Simulation summary

Q: What does r2SCAN+U give for Tl2Cu(SeO4)2·6H2O in P21/c?
A: The theoretical min. direct gap is 2.65 eV and the theoretical electronic band gap E_g with SOC included is 2.62 eV.

Q: What does HSE give for GeH2Rb in C2?
A: The theoretical min. direct gap is 2.82 eV and the theoretical electronic band gap E_g with SOC included is 2.72 eV.

Q: What does HSE give for F3OSb in P2_12_12_1?
A: The theoretical min. direct gap is 4.19 eV, the theoretical electronic band gap E_g with SOC included is 4.17 eV and the theoretical SOC-corrected minimum direct gap is 4.20 eV.

Task: estimate the HSE result for chalcopyrite CuGaS2.
Answer: theoretical min. direct gap 2.15 eV and theoretical electronic band gap E_g with SOC included 2.14 eV
In the lab, it shows a band gap of 2.43 eV (chalcopyrite, 300 K) and a band gap of 2.4 eV.

Task: estimate the HSE result for Zn3In2S6 in P3m1.
Answer: theoretical min. direct gap 0.77 eV and theoretical electronic band gap E_g with SOC included 0.75 eV
In the lab, it shows a band gap of 2.8 eV (optical absorption).

Q: What does HSE give for TiO2 in I4/mmm?
A: The theoretical min. direct gap is 3.92 eV, the density ρ is 3.76 g/cm3 and the formation energy with respect to competing phases is 49 meV atom⁻¹.
Measurements on TiO2 (anatase, I41/amd) find a smallest direct gap of 3.98 eV (experiment quoted from earlier work). Measurements on TiO2 (rutile, P42/mnm) find a density of 4.2 g/cm³.

Task: estimate the r²SCAN result for CErN2O2Tm in P3m1 (remark: 4f levels left out).
Answer: theoretical min. direct gap 4.42 eV

Q: What does HSE give for AlNbO4 in C2/m?
A: The theoretical min. direct gap is 3.23 eV.

Q: What does HSE give for C12H18ClNO2 in P2_1?
A: The theoretical min. direct gap is 5.35 eV and the theoretical electronic band gap E_g with SOC included is 5.18 eV.

Task: estimate the r²SCAN result for BiCoTi in F-43m.
Answer: theoretical min. direct gap 1.76 eV and theoretical electronic band gap E_g with SOC included 0.98 eV

Q: What does HSE give for CuF6Rb2Zn in P4/mmm?
A: The theoretical min. direct gap is 3.25 eV.

Task: estimate the HSE result for AgGa2O6P in C2/c.
Answer: theoretical min. direct gap 4.10 eV and theoretical electronic band gap E_g with SOC included 3.91 eV